{"compound": "Nb2SnC MAX phase", "space_group": "P63/mmc", "method": "r2SCANh", "elastic modulus C33 [GPa]": 288, "elastic modulus C44 [GPa]": 119, "elastic modulus C66 [GPa]": 85.0}
{"compound": "Ti3Zr3Ge2Sb", "space_group": "P-62m", "method": "PBEsol", "elastic modulus C33 [GPa]": 181.9, "elastic modulus C44 [GPa]": 88.69, "ν (Hill average)": 0.274, "polycrystalline longitudinal sound velocity [km s⁻¹]": 5.835, "polycrystalline shear wave velocity [km s⁻¹]": 3.254, "Debye temperature from elastic constants [K]": 408.3}
{"compound": "siderite (FeCO3)", "space_group": "R-3c", "method": "LDA", "elastic modulus C33 [GPa]": 155, "elastic modulus C44 [GPa]": 54.9, "elastic modulus C66 [GPa]": 71.6, "measured": "C33 = 125 GPa (by Brillouin spectroscopy), C44 = 41 GPa (by Brillouin spectroscopy), C66 = 59 GPa (give or take 3, by Brillouin spectroscopy)"}
{"compound": "Ti3Co4Ag", "space_group": "R-3m", "system": "on the lattice of Ti3Co4Cu", "method": "r2SCAN", "elastic modulus C33 [GPa]": 358.3, "elastic modulus C44 [GPa]": 54.42, "ν (Hill average)": 0.382, "polycrystalline longitudinal sound velocity [km s⁻¹]": 6.255, "polycrystalline shear wave velocity [km s⁻¹]": 2.736, "Debye temperature from elastic constants [K]": 400.0}
{"compound": "Ta2CSb", "space_group": "P63/mmc", "method": "HSE06", "elastic modulus C33 [GPa]": 337.4, "elastic modulus C44 [GPa]": 126.8, "ν (Hill average)": 0.282, "polycrystalline longitudinal sound velocity [km s⁻¹]": 5.082, "polycrystalline shear wave velocity [km s⁻¹]": 2.801, "Debye temperature from elastic constants [K]": 371.7}
{"compound": "ZnRhTi", "space_group": "P4mm", "method": "PBEsol", "elastic modulus C33 [GPa]": 206.2, "elastic modulus C44 [GPa]": 78.91, "direction-averaged ω_p [eV]": 2.870, "bare in-plane plasma frequency ω_p,ab [eV]": 3.426, "Drude plasma energy ħω_p along the c axis [eV]": 1.111, "direction-averaged ρλ [10⁻¹⁶ Ω m²]": 20.77}
{"compound": "tetragonal WB", "method": "PBE+D3", "elastic modulus C33 [GPa]": 610, "elastic modulus C44 [GPa]": 243, "elastic modulus C66 [GPa]": 273}
{"compound": "AlRu6Ni", "space_group": "P4/mmm", "system": "at the lattice parameters of NiCu6Al", "method": "PBEsol", "elastic modulus C33 [GPa]": 639.7, "elastic modulus C44 [GPa]": 262.3, "ν (Hill average)": 0.353, "polycrystalline longitudinal sound velocity [km s⁻¹]": 7.665, "polycrystalline shear wave velocity [km s⁻¹]": 3.653, "Debye temperature from elastic constants [K]": 542.4}
{"compound": "AlTiC", "space_group": "P4/nmm", "method": "PBEsol", "elastic modulus C33 [GPa]": 180.6, "elastic modulus C44 [GPa]": 4.98, "direction-averaged ω_p [eV]": 5.451, "bare in-plane plasma frequency ω_p,ab [eV]": 5.369, "Drude plasma energy ħω_p along the c axis [eV]": 5.609, "direction-averaged ρλ [10⁻¹⁶ Ω m²]": 9.053}
{"compound": "Th3P4-type La3S4", "method": "MS2", "elastic modulus C33 [GPa]": 115, "elastic modulus C44 [GPa]": 30.9, "elastic modulus C66 [GPa]": 30.9}
{"compound": "brownmillerite-type Fe2Ca2O5", "method": "r2SCAN+D3", "elastic modulus C33 [GPa]": 229, "elastic modulus C44 [GPa]": 67.6, "elastic modulus C66 [GPa]": 64.4}
{"compound": "Al4AgCu3O8", "space_group": "R-3m", "method": "HSE06", "elastic modulus C33 [GPa]": 562.0, "elastic modulus C44 [GPa]": 31.33, "ν (Hill average)": 0.311, "polycrystalline longitudinal sound velocity [km s⁻¹]": 7.219, "polycrystalline shear wave velocity [km s⁻¹]": 3.779, "Debye temperature from elastic constants [K]": 579.9}